Q: What unit-cell volume has been measured for Li2AuSb (fcc, 16 atoms per cell, F-43m, Z = 4, X-ray diffraction)?
A: 267.3 Å³, or 16.71 Å³ per atom.

Task: give the experimental result for KAsF6 (R-3, hexagonal axes, 24 atoms per cell, 291 K, diffraction).
Answer: unit-cell volume 340.1 Å³, or 14.17 Å³ per atom

Q: What unit-cell volume has been measured for C2H5O2N (P32, Z = 3, 173 K, diffraction)?
A: 233.9 Å³, or 7.80 Å³ per atom.

Task: give the experimental result for Ta3AlC2 (MAX phase, P63/mmc, 12 atoms per cell).
Answer: unit-cell volume 158.3 Å³, or 13.20 Å³ per atom

Q: What unit-cell volume has been measured for Li2Fe2O4 (tetragonal, I41/amd, 16 atoms per cell)?
A: 143.3 Å³, or 8.96 Å³ per atom.

Task: give the experimental result for ScAlAg2 (Fm-3m, 16 atoms per cell).
Answer: unit-cell volume 282.8 Å³, or 17.68 Å³ per atom

Q: What unit-cell volume has been measured for H8C3BrN (Pbca, Z = 8, 295 K, diffraction)?
A: 1045 Å³, or 10.05 Å³ per atom.

Q: What unit-cell volume has been measured for BaCuBi (P63/mmc, 6 atoms per cell, diffraction)?
A: 182.6 Å³, or 30.43 Å³ per atom.